Calculations on SnP2S6 (C2) with r2SCAN+rVV10 yield a calculated band gap of 1.9 eV. Experiment gives SnP2S6 (layered rhombohedral R3) a band gap of 2.3 eV (single crystal, UV-Vis-NIR transmission).
Calculations on lithium bismuthate (Pnna) with r2SCAN yield a calculated band gap of 1.3 eV. When LiBiO3 (Pccn) is measured, the band gap is 1.63 eV.
Calculations on aluminum arsenide (+2.25% axial strain along [111] at fixed cross-section) with HSE06 yield a calculated band gap of 2.1 eV. As measured, unstrained AlAs (F-43m) has a band gap of 2.16 eV (298 K).
With HSE06, we obtain for SbTeCl9 (P63) a calculated band gap of 3.2 eV.
With HSE06, we obtain for RhAsO4 (Cmcm) a calculated band gap of 2.1 eV.
Calculations on gallium antimonide (external pressure of 8 GPa) with PBE+D3(BJ) yield a calculated band gap of 0.7 eV. Measurements on GaSb (cubic, F-43m) at ambient pressure find a band gap of 0.7 eV (300 K).
Calculations on Ni3Pd2 (C2/m) (spin-polarized, FM) with PBE yield a calculated band gap of 0.0 eV.
With HSE06, we obtain for MgZnF4 (I41/a) a calculated band gap of 7.4 eV.
Calculations on YGaN2 (P-4m2) with GW (G0W0 from PBEsol) yield a calculated band gap of 1.3 eV.
With PBEsol, we obtain for CoVSi (Pnma) (+1.5% (001) biaxial strain) a calculated band gap of 0.0 eV.
With HSE06, we obtain for Ti2O6Te (P21) a calculated band gap of 3.7 eV.
Calculations on TlKO (C2/m) with DD-r2SCANH with spin-orbit coupling yield a calculated band gap of 2.5 eV.